PBE0 gives Ba2GaSe4 in P21/c (on the r2SCAN+rVV10 structure) a calculated minimum direct band gap of 2.61 eV. Experimentally, Ba2GaSe4 (P21/c) has a band gap of 1.63 eV (UV/vis/NIR diffuse reflectance). HSE06+SOC gives holes in PtP2O6 in Pmna (remark: The holes are so heavy that they may hop rather than move in bands, which the calculation assumes) a Seebeck coefficient S at T = 600 K and doping concentration 1e+18 cm⁻³ of 804 μV/K, a Seebeck coefficient S at T = 600 K and doping concentration 1e+19 cm⁻³ of 606 μV/K, a Seebeck coefficient S at T = 600 K and doping concentration 1e+20 cm⁻³ of 407 μV/K and a Seebeck coefficient S at T = 600 K and doping concentration 1e+21 cm⁻³ of 208 μV/K. r²SCAN gives Hf4Si3AsTe4 in Pmm2 a cell volume per atom of 23.4 A^3/atom. r²SCAN+rVV10 gives MgHg2CdSe4 in I-42m a formation energy from the elements of -0.65 eV atom⁻¹. r²SCAN predicts that YRhBN in P4/nmm has a spectral position of the reflectivity minimum of 450 nm and a dip reflectivity R_dip of 32 %. r²SCAN+rVV10 gives Rb4Ce3SmS8 in R-3m (remark: 4f levels left out) a calculated band gap of 0.79 eV. HSE gives ordered Hf1.25Zr0.75S in Cm a mean density of states in a window of roughly ±0.4 eV centred on E_F of 0.251 states/eV per atom and an E_mix (ref. Zr2S and Hf2S, both P-3m1) of 0.541 meV per atom. r²SCAN predicts that PdP3O9 in Cc has a dE_g/dP of 22.6 meV/GPa, a calculated ∂E_g/∂(ln V) of -1.46 eV, a calculated V(∂E_g^dir/∂V) of -2.11 eV, a d ln μ/d ln V of the magnetic moment μ of -0.03 and a bulk modulus (K) of 64.9 GPa. r²SCAN predicts that RbLiZnO2 in I-4m2 has a bulk modulus B_0 of 56 GPa. HSE gives the Ir 4f7/2 core level of SrIrIn2 in Cmcm a Fermi-level-referenced binding energy (BE) of 58.46 eV. r²SCAN predicts that ordered Hf0.75Ti0.25N (0001) in R-3m (a half layer of Hf termination above N, Hf and N) has a work function φ of 4.21 eV. GGA-PBEsol gives Ta5WMo6 in Immm a mean density of states in a window of roughly ±0.4 eV centred on E_F of 0.598 states/eV per atom, a Hill shear modulus of 105.5 GPa, an E_Hill of 278.5 GPa, a Poisson's ratio (Voigt–Reuss–Hill average) of 0.319, a longitudinal wave speed c_L in a polycrystal of 5.283 km s⁻¹ and a transverse wave speed c_T in a polycrystalline solid of 2.722 km s⁻¹. r²SCAN+U and HSE06 predicts that CaCr(CO3)2 in P-1 has a highest LO frequency of the IR-active modes of 1618 cm-1. r²SCAN gives Ni6Cu2Ga in P42/mnm a partial DOS of Ni 3d states at E_F per eV and Ni atom of 1.08, a partial DOS of Cu 3d states at E_F per eV and Cu atom of 0.21, a partial DOS of Ga 4s states at E_F per eV and Ga atom of 0.081 and a partial DOS of Ga 4p states at E_F per eV and Ga atom of 0.18. r²SCAN gives Ti2CoRhAs2 in Pm a mean Bader effective charge Q_B of Ti of 1.46 e, a mean Bader effective charge Q_B of Co of -0.61 e, a mean Bader effective charge Q_B of Rh of -0.96 e and a mean Bader effective charge Q_B of As of -0.68 e. MACE-MPA-0 (machine-learned potential) gives BaNiGe2 in R-3m an elastic stiffness coefficient c44 of 38.32 GPa, a Poisson's ratio (Voigt–Reuss–Hill average) of 0.281, a longitudinal wave speed c_L in a polycrystal of 4.059 km s⁻¹, a transverse wave speed c_T in a polycrystalline solid of 2.239 km s⁻¹ and a θ_D from the mean sound velocity of 263.2 K. r²SCAN gives Zr5TiN6 in C2/m a ρλ along the worst axis of 7.96 ×10⁻¹⁶ Ω m². r²SCAN gives La6CoCu2 in P2_1/c a partial DOS of La 5d states at E_F per eV and La atom of 1.01, a partial DOS of La 4f states at E_F per eV and La atom of 0.10, a partial DOS of Co 3d states at E_F per eV and Co atom of 0.41 and a partial DOS of Cu 3d states at E_F per eV and Cu atom of 0.067. r²SCAN gives PuBO3 in P2_1/m a formation energy from the elements of -3.11 eV atom⁻¹. r²SCAN gives TiMo2Ge6 in C222 a formation energy from the elements of -0.18 eV atom⁻¹. r²SCAN gives Y6GeSe5 in C2/m a partial DOS of Y 4d states at E_F per eV and Y atom of 0.67, a partial DOS of Ge 4s states at E_F per eV and Ge atom of 0.004, a partial DOS of Ge 4p states at E_F per eV and Ge atom of 0.094 and a partial DOS of Se 4p states at E_F per eV and Se atom of 0.069. r²SCAN predicts that Pd3Zn23 in P-6 has a net spin moment of 0.00 Bohr magnetons per atom. HSE gives Fe3Pt4Si in I4/mmm a cell volume per atom of 14.2 A^3/atom. GGA-PBEsol gives AgMg5 in I4/mcm (on the lattice of AgCd5) a bulk modulus B_0 of 51 GPa. r²SCAN gives ScAu2Zn in Fm-3m a mean density of states in a window of roughly ±0.2 eV centred on E_F of 0.470 states/eV per atom, an avg. Fermi velocity v_F of 7.572 10⁵ m/s, a Hill shear modulus of 22.89 GPa, an E_Hill of 64.64 GPa, an elastic stiffness coefficient c11 of 138.3 GPa and an elastic stiffness coefficient c12 of 113.7 GPa. r²SCAN predicts that Sr2NiNbO6 in I4/m has a bulk modulus B_0 of 166 GPa. r²SCAN gives Cs2PbBrI3 in Immm (+0.8% biaxial strain in the (001) plane) an ε_∞ (isotropic average) of 3.689 and a n_avg (long-wavelength limit, mean over directions) of 1.921. r²SCAN gives FeNiAl5 (100) in Amm2 (no spin) a γ_surf of 1.46 J/m². r²SCAN gives Pt2TiGa in P6_3/mmc a formation energy from the elements of -0.90 eV atom⁻¹. r²SCAN predicts that a neutral Ir-site vacancy in Ti2Ir9Zn in P4/mmm (site 1c at 0.5 0.5 0, Ir-rich) has an unrelaxed E_form of 1.94 eV and a change in total magnetic moment of 0.0 Bohr magnetons. r²SCAN+rVV10 shifted to the HSE06 gap predicts that PbOsCl6 in C2/c has a calculated absorption onset relative to the band gap of 0.03 eV, a direct-transition absorption onset at α = 10 × 10⁴ cm⁻¹ of 1.80 eV, an absorption coefficient at 589 nm from direct transitions of 0.088 per μm and an ideal solar conversion efficiency of a 0.5 micron thick PV cell without phonon-assisted absorption of 21.6 %. r²SCAN+rVV10 predicts that MgZr4Te8 in C2/m has a C44 of 24.3 GPa, a C55 of 23.0 GPa, a C66 of 33.0 GPa, a C15 of 4.4 GPa, a C25 of -5.8 GPa and a C35 of -0.7 GPa.